{"compound": "half-Heusler LiMgSb", "space_group": "F-43m", "method": "HSE06 hybrid DFT", "calculated minimum direct band gap [eV]": 2.20}
{"compound": "β-sodium azide", "system": "+3% uniaxial strain along [0001], other dimensions held", "method": "PET-OMAD-S (machine-learned potential)", "energy relative to the unstrained structure [meV per atom]": 3.546, "uniaxial stress (tension positive) [GPa]": 2.558}
{"compound": "MgO", "space_group": "Fm-3m", "method": "GGA-PBEsol", "remark": "without LO-TO splitting", "highest optical phonon frequency at Γ [1/cm]": 393, "experiment": "highest zone-centre phonon 396 cm⁻¹ (rocksalt, single crystal, 300 K, infrared spectroscopic ellipsometry)"}
{"compound": "TlBa2Ta3O10", "space_group": "P4/mmm", "method": "r2SCAN meta-GGA", "electron DOS mass [mₑ]": 0.86, "smallest principal value of the conduction-band effective mass tensor [mₑ]": 0.30, "energy separation to the next conduction band at the CBM [eV]": 0.67, "hole density-of-states effective mass [mₑ]": 5.39, "mh* along the lightest direction [mₑ]": 1.39, "hole effective mass in the heaviest direction [mₑ]": 22.16}
{"compound": "ScNi2Sn", "space_group": "Fm-3m", "system": "on the lattice of ScPd2Sn", "method": "GGA-PBEsol", "magnetization M [Bohr magnetons per atom]": 0.00}
{"compound": "FeNbI6", "space_group": "P-31m", "system": "double counting: fixed, kelvin: 600", "method": "PBEsol+DMFT at 600 K with a fixed double counting, paramagnetic", "paramagnetic DMFT band gap [eV]": 0.0, "largest dynamically screened local magnetic moment along a single axis in the paramagnetic phase (DMFT) [μ_B]": 3.3, "largest unscreened (instantaneous) local moment along one axis within DMFT [μ_B]": 3.36}
{"compound": "cubic rubidium zinc fluoride", "system": "on the lattice of KZnF3", "method": "GGA-PBEsol", "calculated energy gap [eV]": 3.85}
{"compound": "boron nitride", "space_group": "Fm-3m", "method": "r2SCAN meta-GGA", "remark": "without LO-TO splitting", "highest optical phonon frequency at Γ [1/cm]": -736, "experiment": "BN (hexagonal, P63/mmc): highest zone-centre phonon 1370 cm⁻¹ (Lorentz oscillator parameters from literature infrared data)"}
{"compound": "antimony telluride", "space_group": "R-3m", "system": "2D sheet, 2 layers", "method": "PET-MAD-S 1.6+D3(BJ) (machine-learned potential)", "cleavage energy Ecl [J/m²]": 0.37}
{"compound": "rocksalt tin antimonide", "space_group": "Fm-3m", "method": "GGA-PBEsol", "elastic constant C44 [GPa]": 16.02, "Drude plasma energy ħω_p averaged over directions [eV]": 8.943, "ρ × λ (directional average) [10⁻¹⁶ Ω m²]": 8.912, "Poisson's ratio νH in the Hill approximation": 0.292, "vL (polycrystal) [km s⁻¹]": 3.710, "transverse sound velocity vt of the polycrystalline aggregate [km s⁻¹]": 2.010}
{"compound": "SrAl2H8", "space_group": "C2/m", "method": "HSE06 hybrid DFT", "volume per atom [Å³/atom]": 12.0}
{"compound": "NaYSn", "space_group": "P63/mmc", "method": "optB86b-vdW", "magnetization M [Bohr magnetons per atom]": 0.00}